AM05 gives PbZn$_{2}$O$_{3}$ [Immm, No. 71] (at 10 GPa) a computed lowest direct bandgap of 1.850 eV. HSE06 predicts that BaWSe$_{4}$ [I4$_{1}$/amd, No. 141] has a computed lowest direct bandgap of 1.770 eV. RS-DDH gives C$_{38}$H$_{40}$Cl$_{6}$N$_{6}$O$_{2}$S$_{2}$ [P$\bar{1}$, No. 2] a computed lowest direct bandgap of 1.533 eV. rSCAN predicts that SnBr$_{2}$ [Pnma, No. 62] (uniaxial strain ∥ [001]: +1.5%) has a computed lowest direct bandgap of 2.725 eV. Experiment gives unstrained SnBr2 (Pnma) a band gap of 3.4 eV. M06-HF predicts that KMg$_{4}$As$_{3}$ [P4/mmm, No. 123] (at the lattice parameters of KMg$_{4}$Sb$_{3}$) has a computed lowest direct bandgap of 5.312 eV. r2SCAN predicts that Sr$_{2}$CuO$_{2}$I [R$\bar{3}$m, No. 166] has a computed lowest direct bandgap of 2.804 eV. LMBJ predicts that GaAlPAs [Pmm2] (-1% biaxial strain in the (001) plane) has a computed lowest direct bandgap of 2.199 eV. HSE06+D3 gives C$_{3}$IN [P2$_{1}$/m, No. 11] (at 6 GPa) a computed lowest direct bandgap of 3.484 eV. vdW-DF3-opt2 gives ordered Na$_{0.5}$K$_{0.5}$Cl [R$\bar{3}$m, No. 166] a computed lowest direct bandgap of 4.964 eV. DD-PBE0 gives AlBN$_{2}$ [Pm, No. 6] (under biaxial strain of +2.4% in the (100) plane) a computed lowest direct bandgap of 5.053 eV. r2SCAN gives Y$_{2}$SiMoO$_{8}$ [I$\bar{4}$, No. 82] a computed lowest direct bandgap of 2.785 eV. PBEsol predicts that Sn4GeTe5 [I4] (+3% biaxial strain in the (001) plane, other dimensions held) has a computed lowest direct bandgap of 0.360 eV. rVV10 gives NaNCO [Cmcm, No. 63] (at 8 GPa) a computed lowest direct bandgap of 4.694 eV. HISS+SOC predicts that a freestanding sheet of HfPt$_{4}$S$_{4}$Se$_{6}$ [Cm, No. 8] (thickness 1 layer) has a computed lowest direct bandgap of 1.797 eV. HSE06 gives CuIn$_{2}$AsSe$_{2}$ [I$\bar{4}$m2, No. 119] (under biaxial strain of +1.5% in the (001) plane) a computed lowest direct bandgap of 0.390 eV, an energy relative to the unstrained structure of 2.760 meV atom⁻¹ and a direction-averaged in-plane stress σ$_{ip}$ (positive for tension) of 1.099 GPa. DSH gives wolframite-type MgWO$_{4}$ a computed lowest direct bandgap of 6.210 eV. Measurements on it find a band gap of 4.06 eV (wolframite, direct, optical absorption). HSE06 gives BaCuSeF [P4/nmm, No. 129] (at the lattice parameters of SrCuSeF) a computed lowest direct bandgap of 2.530 eV and a hole effective mass (harmonic mean over directions) of 0.647 m₀. In experiments on unstrained BaCuSeF (P4/nmm), the band gap is 3.0 eV (optical measurement). HSE06+D3(BJ) predicts that AlTe [R-3m] has a computed lowest direct bandgap of 2.242 eV. HSE06+D3(BJ) predicts that TiSnS$_{4}$ [P3m1, No. 156] has a computed lowest direct bandgap of 1.409 eV. sX-LDA predicts that ordered MgSe$_{0.8}$Te$_{0.2}$ [I4/m, No. 87] has a computed lowest direct bandgap of 1.923 eV.